Computed values

r2SCAN run on Sr3Fe2O4Cl2 (space group I4/mmm) finished: C13 = 35.99 GPa, C33 = 82.27 GPa, C44 = 39.77 GPa, largest local magnetic moment (spin contribution) = 3.476 Bohr magnetons, polycrystalline Poisson's ratio ν (Hill average) = 0.250, longitudinal acoustic velocity (polycrystalline average) = 5.272 km/s [experiment: ordered moment 2.82 μB (for Fe)]
LDA run on NiAs-type PtSn (space group No. 194) finished: C13 = 108.1 GPa, C33 = 321.7 GPa, C44 = 72.38 GPa, polycrystalline Poisson's ratio ν (Hill average) = 0.364, longitudinal acoustic velocity (polycrystalline average) = 4.140 km/s, transverse elastic wave velocity in the polycrystal = 1.911 km/s
PBEsol run on Al₈PAs₆Sb (space group No. 160) finished: C13 = 37.39 GPa, C33 = 138.8 GPa, C44 = 33.49 GPa, polycrystalline Poisson's ratio ν (Hill average) = 0.270, Vickers hardness predicted by an empirical model = 5.793 GPa, longitudinal acoustic velocity (polycrystalline average) = 5.775 km/s
PBEsol run on HfTiZr₄In₄ (space group No. 83) finished: C13 = 84.77 GPa, C33 = 139.5 GPa, C44 = 86.31 GPa, largest local magnetic moment (spin contribution) = 0.815 Bohr magnetons, polycrystalline Poisson's ratio ν (Hill average) = 0.269, longitudinal acoustic velocity (polycrystalline average) = 4.820 km/s
PBEsol run on B₄NAs₂Bi (space group No. 82) finished: C13 = 93.98 GPa, C33 = 270.9 GPa, C44 = 141.7 GPa, polycrystalline Poisson's ratio ν (Hill average) = 0.186, longitudinal acoustic velocity (polycrystalline average) = 6.661 km/s, transverse elastic wave velocity in the polycrystal = 4.135 km/s
PBEsol run on NaAgTe (space group P4/nmm) finished: C13 = 24.38 GPa, C33 = 49.57 GPa, C44 = 11.04 GPa, polycrystalline Poisson's ratio ν (Hill average) = 0.327, longitudinal acoustic velocity (polycrystalline average) = 2.953 km/s, transverse elastic wave velocity in the polycrystal = 1.496 km/s
PBEsol run on Ga₄AlP₄As (space group No. 119) finished: C13 = 59.13 GPa, C33 = 127.2 GPa, C44 = 62.52 GPa, polycrystalline Poisson's ratio ν (Hill average) = 0.249, Vickers hardness predicted by an empirical model = 7.457 GPa, longitudinal acoustic velocity (polycrystalline average) = 6.041 km/s
rev-vdW-DF2 run on 1T-titanium disulphide finished: C13 = 11.54 GPa, C33 = 45.55 GPa, C44 = 16.95 GPa, polycrystalline Poisson's ratio ν (Hill average) = 0.199
PBEsol run on NbAu₃ (space group No. 123) finished: C13 = 166.4 GPa, C33 = 233.1 GPa, C44 = 68.81 GPa, intraband plasma frequency ω_p (isotropic average) = 6.421 eV, free-carrier plasma energy in the ab plane = 7.117 eV, bare c-axis plasma frequency ω_p,c = 4.729 eV
LDA run on LiMgTeI (space group No. 160) finished: C13 = 19.41 GPa, C33 = 36.49 GPa, C44 = 6.27 GPa, polycrystalline Poisson's ratio ν (Hill average) = 0.371, longitudinal acoustic velocity (polycrystalline average) = 3.186 km/s, transverse elastic wave velocity in the polycrystal = 1.444 km/s
PBEsol run on Na₂LiSb (space group No. 194) finished: C13 = 7.89 GPa, C33 = 49.46 GPa, C44 = 13.48 GPa, polycrystalline Poisson's ratio ν (Hill average) = 0.200, longitudinal acoustic velocity (polycrystalline average) = 4.061 km/s, transverse elastic wave velocity in the polycrystal = 2.486 km/s
HISS run on Pt₂CuZn (space group No. 123) finished: C13 = 172.8 GPa, C33 = 214.0 GPa, C44 = 95.35 GPa, polycrystalline Poisson's ratio ν (Hill average) = 0.342, longitudinal acoustic velocity (polycrystalline average) = 4.304 km/s, transverse elastic wave velocity in the polycrystal = 2.108 km/s
PBEsol run on IrPd (space group No. 187) finished: C13 = 207.6 GPa, C33 = 427.0 GPa, C44 = 57.19 GPa, polycrystalline Poisson's ratio ν (Hill average) = 0.364, longitudinal acoustic velocity (polycrystalline average) = 4.859 km/s, transverse elastic wave velocity in the polycrystal = 2.246 km/s
rVV10 run on VNbO₅ (space group No. 129) finished: C13 = 43.97 GPa, C33 = 52.61 GPa, C44 = 29.06 GPa, polycrystalline Poisson's ratio ν (Hill average) = 0.285
PBEsol run on LiAg₂NbSe₄ (space group No. 111) finished: C13 = 4.33 GPa, C33 = 27.89 GPa, C44 = 3.08 GPa, polycrystalline Poisson's ratio ν (Hill average) = 0.304
r2SCAN run on HfPtAg (space group No. 107) finished: C13 = 110.8 GPa, C33 = 252.0 GPa, C44 = 71.33 GPa, polycrystalline Poisson's ratio ν (Hill average) = 0.324
PBEsol run on BaInAlTe₄ (space group No. 125) finished: C13 = 13.08 GPa, C33 = 52.96 GPa, C44 = 11.39 GPa, polycrystalline Poisson's ratio ν (Hill average) = 0.269, longitudinal acoustic velocity (polycrystalline average) = 2.753 km/s, transverse elastic wave velocity in the polycrystal = 1.548 km/s
LDA run on MgTlAsCl₆ (space group No. 149) finished: C13 = 20.42 GPa, C33 = 18.66 GPa, C44 = 11.89 GPa, polycrystalline Poisson's ratio ν (Hill average) = 0.350, longitudinal acoustic velocity (polycrystalline average) = 3.071 km/s, transverse elastic wave velocity in the polycrystal = 1.476 km/s
PBEsol run on Cd₃Zn₃S₂Se₄ (space group No. 156) finished: C13 = 41.16 GPa, C33 = 112.5 GPa, C44 = 17.37 GPa, polycrystalline Poisson's ratio ν (Hill average) = 0.345, longitudinal acoustic velocity (polycrystalline average) = 4.070 km/s, transverse elastic wave velocity in the polycrystal = 1.979 km/s
PBEsol run on Ba₅Au₂O₈ (space group No. 139) finished: C13 = 45.39 GPa, C33 = 159.5 GPa, C44 = 30.90 GPa, polycrystalline Poisson's ratio ν (Hill average) = 0.329
HSE06 run on InAl4Sb5 (space group I-4m2) finished: C13 = 39.26 GPa, C33 = 82.15 GPa, C44 = 38.67 GPa, polycrystalline Poisson's ratio ν (Hill average) = 0.260, Vickers hardness predicted by an empirical model = 4.633 GPa, longitudinal acoustic velocity (polycrystalline average) = 4.565 km/s
PBEsol run on Ta₂W (space group No. 139) finished: C13 = 186.7 GPa, C33 = 344.6 GPa, C44 = 58.42 GPa, polycrystalline Poisson's ratio ν (Hill average) = 0.373, longitudinal acoustic velocity (polycrystalline average) = 4.296 km/s, transverse elastic wave velocity in the polycrystal = 1.935 km/s